Q: What does r2SCAN+rVV10 give for CsC6HO4Cl2·2H2O (P2_1/c, #14)?
A: The C46 is -1.8 GPa.

Q: What does r2SCAN+U give for EuMn2Sb2 (P-3m1)?
A: The Curie-Weiss temperature θCW is -484 K.

Task: estimate the r2SCAN+rVV10 result for ZnHPO4·H2O (P-1).
Answer: average partial charge on zinc by Bader partitioning 1.45 e, average partial charge on hydrogen by Bader partitioning 0.65 e, average partial charge on phosphorus by Bader partitioning 3.88 e and average partial charge on oxygen by Bader partitioning -1.46 e

Task: estimate the MS-B86bl result for a (100)-oriented BaIrRhB2 surface (I-4m2, #119) (7.8-Å-thick slab) (remark: doubtful: it includes the strain energy of another functional's geometry).
Answer: surface energy 1.48 J m-2

Q: What does PET-OMat-S+D3(BJ) (machine-learned potential) give for YAgS2 (P2/m)?
A: The E_f is -1.44 eV/atom.

Q: What does r²SCAN give for PrGa6 (P4/nbm, #125)?
A: The nearest-neighbour spacing d(Ga–Ga) is 2.45 Å and the nearest-neighbour bond length d(Pr–Ga) is 3.19 Å.

Q: What does r2SCAN+rVV10 give for VIr3(110) on an AlSb(110) substrate?
A: The shortest nearest-neighbour distance across the interface is 2.44 Å and the interface dipole Δ is 0.17 eV.

Task: estimate the GGA-PBEsol result for Pd4SiGe3 (Pmm2, #25) (remark: without LO-TO splitting).
Answer: highest-frequency Γ mode without LO–TO splitting 348 cm⁻¹

Task: estimate the r²SCAN result for Zn2InNbN4 (Pmn2_1, #31).
Answer: calculated electronic band gap 2.32 eV

Task: estimate the r²SCAN result for VMnPd6 (P4/mmm, #123).
Answer: E_f -0.34 eV/atom

Task: estimate the GGA-PBEsol result for cuprous chromite (CuCrO2) (Cmcm, #63) (uniaxial strain ∥ [100]: +3%, transverse dimensions constant).
Answer: maximum phonon frequency at Γ (simulation cell) 698.3 cm⁻¹, highest spin moment of any atom 2.424 Bohr magnetons, E(ε) − E(0) 7.272 meV per atom and stress along the uniaxial loading direction (positive for tension) 7.267 GPa
In the lab, CuCrO2 (R-3m) shows an ordered moment of 2.8 μB (for Cr, give or take 0.2, the largest moment of an elliptical helix, at 5 K, by neutron diffraction, on a single crystal).

Task: estimate the HSE06 result for the Se_{Si}-Te_{Si} complex in diamond cubic silicon.
Answer: (+2/+1) charge transition level above the VBM 0.77 eV, (+2/+1) charge transition level below the CBM 0.37 eV, (+1/0) charge transition level above the VBM 1.03 eV and (+1/0) charge transition level below the CBM 0.11 eV

Task: estimate the r2SCAN+rVV10 result for K2Te(110) on a MgAl2O4(110) substrate.
Answer: W_sep 0.773 J m-2, shortest nearest-neighbour distance across the interface 2.50 Å and interface dipole Δ -1.52 eV

Q: What does HSE06 give for HfZrAg2 (P4mm, #99)?
A: The atomic volume is 19.9 Å3/atom.

Task: estimate the r²SCAN result for Sc4Os7Ge6 (Im-3m, #229).
Answer: atomic volume 15.8 Å3/atom

Q: What does r2SCAN+U give for Ba3Mn2ZrO9 (P63/mmc)?
A: The largest sphere-integrated spin magnetisation is 2.59 Bohr magnetons and the ΔE (lowest non-altermagnetic order minus lowest altermagnetic order) is -8.6 meV per magnetic atom.

Q: What does r²SCAN give for Ta3NbRu2 (Cmmm)?
A: The C11 is 381 GPa, the C12 is 199 GPa, the C13 is 160 GPa, the C22 is 373 GPa, the C23 is 155 GPa and the C33 is 422 GPa.

Q: What does r2SCAN+U give for chromium tantalate (CrTaO4) (I4_1md, #109) (temp. 600 K)?
A: The median mean free path of heat carriers is 34 nm, the median speed of heat-carrying phonons is 3.2 km/s and the median heat-carrier lifetime is 8.5 ps.

Q: What does r²SCAN give for a self-trapped hole (STH) in Mg2ZnSe2S (Cmc2_1, #36)?
A: The E_trap is 0.06 eV, the height of the level above the top of the valence band is 1.27 eV and the distortion energy E_dist is 1.21 eV.

Q: What does r²SCAN give for Mg3Cd3S4Te2 (P3m1, #156)?
A: The softest optical mode frequency at q = 0 (negative if unstable) is 23.31 cm⁻¹.

Q: What does r²SCAN give for Rb2ZnO2 (P21/c)?
A: The B/G ratio is 2.63, the longitudinal sound velocity is 3.35 km/s, the shear-wave speed cs is 1.68 km/s, the average speed of sound is 1.89 km/s, the characteristic Debye temperature Θ is 204 K and the lower limit of lattice thermal conductivity is 0.49 W m-1 K-1.

Q: What does r2SCAN+rVV10 give for Ag2CdSnS4 (I-42m, #121)?
A: The occupation n_4d per Ag atom is 9.8, the VBM-referenced center of mass of the occupied Ag 4d partial DOS is -3.08 eV, the occupation n_4d per Cd atom is 10, the VBM-referenced center of mass of the occupied Cd 4d partial DOS is -8.38 eV, the occupation n_5s per Sn atom is 1.2 and the VBM-referenced center of mass of the occupied Sn 5s partial DOS is -8.92 eV.

Q: What does r2SCAN+rVV10 give for Cs4SiTe4 (P-43n, #218)?
A: The one-dimensional rms displacement of Cs atoms at 298 K is 0.186 Å, the one-dimensional rms displacement of Si atoms at 298 K is 0.142 Å and the one-dimensional rms displacement of Te atoms at 298 K is 0.172 Å.

Q: What does r2SCAN+U give for the (100) surface plane of Na2UO2(BO3) (Cmcm, #63) (terminated by Na (out of NaO), with O (out of NaO) and UO3B beneath)?
A: The tensile surface stress τ averaged over in-plane directions is 0.3 N/m.